First-principles data

| crystal | symmetry | system | experiment | method | remark | net magnetic moment [μB/atom] |
|---|---|---|---|---|---|---|
| TiMnRhIr | #216 | - | - | r²SCAN | - | 1.24 |
| Ba2ZnCoO2Te2 | #156 | - | - | r2SCAN+rVV10 | - | 0.00 |
| Fe2SiO4 | Pnma | - | - | GGA-PBE | in its own antiferromagnetic order | 0.00 |
| ordered Hf0.5Ti0.5Pd | #11 | - | - | r²SCAN | - | 0.00 |
| Co16Si15As | #1 | - | - | r²SCAN | - | 0.00 |
| CoNi | #51 | - | CoNi (alloy, Fm-3m): saturation moment per atom = 1.235 μB (magnetic induction) | r²SCAN | - | 1.32 |
| Mo20FeSi42 | #3 | - | - | r²SCAN | - | 0.00 |
| Y2Rh2Ge | #15 | - | - | r²SCAN | - | 0.00 |
| PrNi5 | #191 | +2.4% (0001) biaxial strain | - | GGA-PBEsol | doubtful | 0.05 |
| LiNdO2 | P21/c | - | - | r2SCAN+rVV10 | 4f moments left out | 0.00 |
| C15 EuPd2 | - | - | net moment = 2.33 μB/atom (by magnetisation measurements, on a single crystal) | r²SCAN | - | 2.35 |
| Co2CrS4 | #111 | - | - | vdW-DF-cx | - | 0.25 |